First-principles data

Co3AgC (Pm-3m, No. 221) by HSE (remark: doubtful) => volume 11.8 Å³/atom
Li4AgAu3O4 (C2/m, No. 12) by GGA-PBEsol => volume 12.3 Å³/atom
In4AsS3 (I4/mmm, No. 139) by r²SCAN => volume 22.4 Å³/atom
Sr4V2O4(Se2O5)(SeO3)4 (Fdd2, No. 43) by r²SCAN => volume 15.0 Å³/atom; vs lab value: volume 14.90 Å³/atom (296 K, diffraction)
Zn3STe2 (Imm2, No. 44) by GGA-PBEsol => volume 24.7 Å³/atom
CsZnInBr2Cl4 (C2, No. 5) by HSE => volume 34.0 Å³/atom
La2Se3 (R-3c) by r²SCAN+SOC => volume 33.7 Å³/atom
Y3MnIn3Ge2 (P-62m, No. 189) by r²SCAN => volume 22.4 Å³/atom
CsCl-type PtAl by MS-PBEl => volume 14.4 Å³/atom
TaWMoN3 (R3, No. 146) by HSE => volume 10.2 Å³/atom
Ni6ScO8 (Fm-3m) by r²SCAN => volume 11.6 Å³/atom
YSi2TaO8 (I-4m2) by MACE-MPA-0 (machine-learned potential) => volume 11.4 Å³/atom
CsVBr6 (F-43m, No. 216) by rSCAN => volume 37.5 Å³/atom
hcp Ho (P63/mmc, No. 194) by SCAN => volume 30.5 Å³/atom; vs lab value: volume 31.12 Å³/atom (diffraction)
ScSb3Se4Te2 (Pm, No. 6) by SevenNet-0+D3(BJ) (machine-learned potential) => volume 27.1 Å³/atom
BaGa4O7 (P-31c, No. 163) by r²SCAN => volume 12.8 Å³/atom